Simulation summary

## guyanaite (CrO2H) in Pmn21, no. 31, at 600 K
r2SCAN+U results
lattice thermal conductivity (κl) along [100]: 25 W/mK
b-direction phonon thermal conductivity kph: 16 W/mK
κ_lat (c axis): 20 W/mK

## MgCd3S4 in P-43m
HSE06 results
theoretical Eg^dir: 2.70 eV
theoretical SOC-corrected band gap: 2.67 eV

## monoclinic GaAuS2 in Cc, no. 9, gallium-on-sulfur antisite, site 4a at 0.17 0.38 0.18
DD-RSH-CAM results
remark: further charges may be stable
E(1-/2-) - E_VBM: 2.28 eV
E_CBM - E(1-/2-): 0.32 eV
E(2-/3-) - E_VBM: 2.31 eV
E_CBM - E(2-/3-): 0.29 eV

## monoclinic PtPd8Ge2 in C2/m, no. 12
r2SCAN results
DOS at the Fermi level: 0.53 per eV per atom

## monoclinic CuCdSr4P2As2 in Pm, no. 6
r2SCAN results
lowest ω_opt(Γ) (< 0 if imaginary): 48.36 cm-1

## tetragonal Zn4Ge3Se10 in I-42d, no. 122
r2SCAN+rVV10 results
ΔHf: -0.54 eV/atom

## tetragonal AuPd6Fe in I41/amd, no. 141, (102) surface
r2SCAN results
work function: 5.04 eV

## K2GeF6 in P-3m1, Ga on Ge's site
r2SCAN with HSE06 band edges results
remark: further charges may be stable
PL FWHM (300 K, electron capture, initial charge 0): 1.03 eV

## tetragonal Ti3Ba4O10 in I4/mmm, no. 139, hole-type charge carriers
r2SCAN + SOC results
Seebeck coefficient α for a doping density of 1e+18/cm³ at 300 K: 660 uV/K
Seebeck coefficient α for a doping density of 1e+19/cm³ at 300 K: 464 uV/K
Seebeck coefficient α for a doping density of 1e+20/cm³ at 300 K: 282 uV/K
Seebeck coefficient α for a doping density of 1e+21/cm³ at 300 K: 154 uV/K

## B2 ZnLu in Pm-3m, no. 221, -0.8% biaxial strain in the (001) plane
r2SCAN results
atomic volume: 20.7 Å^3/atom
observed: unstrained ZnLu (Pm-3m): volume = 21.27 Å³/atom (diffraction)

## Y2CuAgGa2 in P3m1
r2SCAN results
DOS at the Fermi level: 0.38 per eV per atom

## cubic NdNaCs2Br6 in Fm-3m, no. 225
r2SCAN+rVV10 shifted to the HSE06 gap results
photon energy at which the direct absorption coefficient reaches 10 μm⁻¹: 5.60 eV
α at 589 nm (direct transitions only): 0.00 per μm
ideal solar cell efficiency for a 0.5 μm thick absorber with direct absorption only: 0.0 %

## tetragonal Ag2CaGe2 in I4/mmm, no. 139, +2% uniaxial strain along [110], other dimensions held
r2SCAN results
mean density of states in a window of roughly ±0.2 eV centred on EF: 0.287 states/eV per atom
energy relative to the unstrained structure: 2.432 meV atom⁻¹
uniaxial stress (tension positive): 1.832 GPa

## MgHg2Te3 in Cmc21, at 300 K
r2SCAN+rVV10 results
heat-carrier mean free path (median): 16 nm
median group velocity of heat-carrying phonons: 1.2 km s⁻¹
median phonon lifetime (heat-carrying modes): 8.9 ps

## tetragonal CuO in P42/mmc, no. 131, -2.4% uniaxial strain along [001]
r2SCAN results
theoretical energy band gap: 0.00 eV

## Tl2MgSn2S6 in C2/m
r2SCAN+rVV10 results
per-atom electron population of the occupied S(3p) states: 4.7
occupied S 3p band centre relative to the VBM: -2.47 eV

## In2Se5 in Cc
r2SCAN + SOC results
relaxation-time-normalized electrical conductivity of the undoped crystal along its most conductive axis at 900 K: 0.0014 ×10¹⁸ per Ω m s
undoped conductivity-to-relaxation-time ratio in the second most conductive principal direction at 900 K: 0.00084 ×10¹⁸ per Ω m s
σ3/τ (undoped, 900 K): 0.00072 ×10¹⁸ per Ω m s

## LaNi6Zn6 in Immm
r2SCAN results
color coordinate L*: 82
a* coordinate in CIELAB color space: 3
b* coordinate in CIELAB colour space: 7
C* value in CIELAB color space: 8

## In2AsP in I-42d, O on As's site, in the growth that favours it most
r2SCAN+rVV10 with HSE06 band edges results
midgap formation energy: 1.60 eV

## rhombohedral SnCu2Cl6 in R3, no. 146
r2SCAN+rVV10 shifted to the HSE06 gap results
theoretical optical absorption onset relative to Eg: 0.11 eV
photon energy at which the direct absorption coefficient reaches 10 μm⁻¹: 2.61 eV
α at 589 nm (direct transitions only): 0.00 per μm
ideal solar cell efficiency for a 0.5 μm thick absorber with direct absorption only: 16.2 %

## monoclinic Al2Ag4Sr3 in C2/m, no. 12
r2SCAN results
spectral width of the hyperbolic regime: 0.00 eV
average interband dielectric loss factor ε″ over the 800–2500 nm band: 39

## CsCl-type SnTe, (111) surface
r2SCAN+rVV10 results
surface energy σ: 0.11 J/m^2

## tetragonal RuTi2Mg3 in P4/mmm, no. 123
PBEsol results
atomic volume: 18.2 Å^3/atom

## rhombohedral Sn4Ag3Cu3Si6P12 in R3m, no. 160
r2SCAN results
shear modulus μ: 43 GPa
modulus of elasticity in tension: 108 GPa